Calculated properties

- Ba2Mg4Bi3As (Cm): DFT (PBEsol) shear modulus (Hill average) 24.59 GPa, Young's modulus (Hill average) 60.67 GPa, highest zone-centre vibration of the computed cell 259.3 cm⁻¹, energy of mixing from BaMg2Bi2 and BaMg2As2 in the P-3m1 structure 20.09 meV/atom, Poisson's ratio (Hill average) 0.234, longitudinal speed of sound in a polycrystal 3.537 km/s
- B2 cesium chloride, at 4.5 GPa: PET-OMAD-S (machine-learned potential) shear modulus (Hill average) 20.37 GPa, Young's modulus (Hill average) 52.19 GPa, elastic constant C11 61.08 GPa, elastic constant C12 29.14 GPa, elastic constant C44 23.96 GPa, Poisson's ratio (Hill average) 0.281 [expt.: CsCl (B2, Pm-3m) at ambient pressure: C11 = 36.8 GPa (single crystal, 298 K); CsCl (CsCl structure, Pm-3m) at ambient pressure: C12 = 9.2 GPa (single crystal, 298 K, adiabatic, ultrasonic), C44 = 8 GPa (single crystal, 298 K, adiabatic, ultrasonic); CsCl (CsCl type, Pm-3m) at ambient pressure: shear modulus = 10.14 GPa (286 K, Hill average from single-crystal constants, ultrasonic pulse); CsCl (Pm-3m) at ambient pressure: Young's modulus = 25 GPa; CsCl (cubic, Pm-3m) at ambient pressure: Poisson's ratio = 0.27 (293 K, polycrystal average from single-crystal data)]
- ZrZn (Pm-3m, no. 221): PET-OMAD-S (machine-learned potential) shear modulus (Hill average) 34.30 GPa, Young's modulus (Hill average) 93.27 GPa, elastic constant C11 127.4 GPa, elastic constant C12 102.6 GPa, elastic constant C44 65.86 GPa, Poisson's ratio (Hill average) 0.360
- AuTa (P4/mmm, no. 123): PET-OMAD-S (machine-learned potential) shear modulus (Hill average) 78.43 GPa, Young's modulus (Hill average) 208.4 GPa, elastic constant C11 279.7 GPa, elastic constant C12 147.8 GPa, elastic constant C13 168.5 GPa, elastic constant C33 299.9 GPa
- NbIr (P4/mmm): PET-OMAD-S (machine-learned potential) shear modulus (Hill average) 92.67 GPa, Young's modulus (Hill average) 247.8 GPa, elastic constant C11 395.6 GPa, elastic constant C12 126.1 GPa, elastic constant C13 212.3 GPa, elastic constant C33 401.4 GPa [expt.: Young's modulus = 268 GPa (L1_0)]
- ordered Mg0.5Zn0.5O (R-3m, no. 166), +4.5% biaxial strain in the (0001) plane: DFT (PBEsol) shear modulus (Hill average) 61.93 GPa, Young's modulus (Hill average) 160.5 GPa, elastic constant C11 239.7 GPa, elastic constant C12 73.93 GPa, elastic constant C13 75.86 GPa
- KLuS2 (R-3m): DFT (PBEsol) shear modulus (Hill average) 32.31 GPa, Young's modulus (Hill average) 79.52 GPa, elastic constant C11 101.1 GPa, elastic constant C12 25.41 GPa, elastic constant C13 26.43 GPa
- PtCu3 (Pm-3m), at 1.5 GPa: PET-OMAD-S (machine-learned potential) shear modulus (Hill average) 61.73 GPa, Young's modulus (Hill average) 167.1 GPa, elastic constant C11 233.3 GPa, elastic constant C12 167.8 GPa, elastic constant C44 94.29 GPa, Poisson's ratio (Hill average) 0.353
- CuAlTe2 (I-42d): PET-OMAD-S (machine-learned potential) shear modulus (Hill average) 21.22 GPa, Young's modulus (Hill average) 56.56 GPa, elastic constant C11 73.21 GPa, elastic constant C12 47.24 GPa, elastic constant C13 48.00 GPa, elastic constant C33 73.66 GPa
- cubic boron phosphide, at 20 GPa: DFT (PBEsol) shear modulus (Hill average) 184.2 GPa, Young's modulus (Hill average) 440.3 GPa, elastic constant C11 430.0 GPa, elastic constant C12 145.8 GPa, elastic constant C44 219.2 GPa [expt.: BP (F-43m) at ambient pressure: shear modulus = 136 GPa, Young's modulus = 324 GPa, C44 = 190 GPa (single crystal, picosecond interferometry at room temperature); BP (zincblende, F-43m) at ambient pressure: C11 = 315 GPa, C12 = 100 GPa (298 K, Brillouin scattering)]
- ordered CdTe0.5S0.5 (P-4m2, no. 115): DFT (PBEsol) shear modulus (Hill average) 14.89 GPa, Young's modulus (Hill average) 40.65 GPa, energy of mixing from CdTe and CdS in the F-43m structure 37.28 meV/atom, Poisson's ratio (Hill average) 0.364, longitudinal speed of sound in a polycrystal 3.578 km/s, transverse speed of sound in a polycrystal 1.652 km/s
- CdZnS2 (P-4m2): PET-OMAD-S (machine-learned potential) shear modulus (Hill average) 24.40 GPa, Young's modulus (Hill average) 65.31 GPa, elastic constant C11 105.8 GPa, elastic constant C12 35.93 GPa, elastic constant C13 58.13 GPa, elastic constant C33 89.83 GPa
- La2GeI2 (C2/m): PET-OMAD-S+D3(BJ) (machine-learned potential) shear modulus (Hill average) 8.21 GPa, Young's modulus (Hill average) 22.44 GPa, Poisson's ratio (Hill average) 0.366
- L12 ScGa3: PET-OMAD-S (machine-learned potential) shear modulus (Hill average) 38.99 GPa, Young's modulus (Hill average) 100.2 GPa, elastic constant C11 134.2 GPa, elastic constant C12 49.61 GPa, elastic constant C44 36.92 GPa, Poisson's ratio (Hill average) 0.285
- rock-salt sodium chloride (Fm-3m, no. 225): DFT-LDA shear modulus (Hill average) 17.76 GPa, Young's modulus (Hill average) 45.01 GPa, elastic constant C11 70.65 GPa, elastic constant C12 13.05 GPa, elastic constant C44 12.71 GPa, Poisson's ratio (Hill average) 0.267 [expt.: shear modulus = 14.9 GPa (halite, isotropic polycrystalline average), Young's modulus = 40 GPa (polycrystal, hot forged), C11 = 48.7 GPa (cubic, single crystal, 298 K), C12 = 12.4 GPa (single crystal, 298 K, adiabatic), C44 = 12.8 GPa (B1 rocksalt, 300 K, earlier experiment), Poisson's ratio = 0.252 (rock salt, 297 K, Hill average from single-crystal constants, resonance)]
- ordered ZnS0.5Te0.5 (P-4m2, no. 115), -1.5% biaxial strain in the (001) plane: DFT (PBEsol) shear modulus (Hill average) 27.61 GPa, Young's modulus (Hill average) 72.70 GPa, elastic constant C11 114.5 GPa, elastic constant C12 31.36 GPa, elastic constant C13 52.57 GPa